* tetragonal Fe2CoGe [P4/nmm, no. 129]: DFT (r2SCAN) formation energy -0.11 eV/atom
* S-MgCuAl2: DFT-LDA (remark: doubtful: it includes the strain energy of another functional's geometry) formation energy -0.18 eV/atom; vs lab value: formation enthalpy = -63.3 kJ/mol
* monoclinic La2UO6 [C2/m, no. 12]: DFT (r2SCAN) formation energy -3.68 eV/atom
* tetragonal LaPdAuInSb [P4/nmm, no. 129]: DFT (r2SCAN) formation energy -0.88 eV/atom
* tetragonal CaTiF4 [I4_1/amd, no. 141]: r2SCAN+U formation energy -3.80 eV/atom
* cubic Sc2OsTl [Fm-3m, no. 225]: DFT (r2SCAN) formation energy -0.30 eV/atom
* CsCl·3H2O [P-6]: DFT (r2SCAN) formation energy -1.19 eV/atom
* W4Ti [R-3m]: DFT (PBEsol) formation energy -0.11 eV/atom
* tetragonal K2Cu3InS4 [P4_2/mcm, no. 132]: DFT (PBE) formation energy -0.61 eV/atom
* ScTi2Fe2Si3 [Cmcm]: DFT (PBE) formation energy -0.69 eV/atom
* monoclinic CrBeP4 [P2/m, no. 10]: DFT (r2SCAN) formation energy -0.17 eV/atom
* SrAlO(BO3) [Pccn]: DFT (r2SCAN) formation energy -3.13 eV/atom